[B3LYP] chalcopyrite CdGeP₂: lattice parameter along the a axis = 5.845 Å, length of lattice vector c = 11.011 Å; vs lab value: a = 5.741, c = 10.775 Å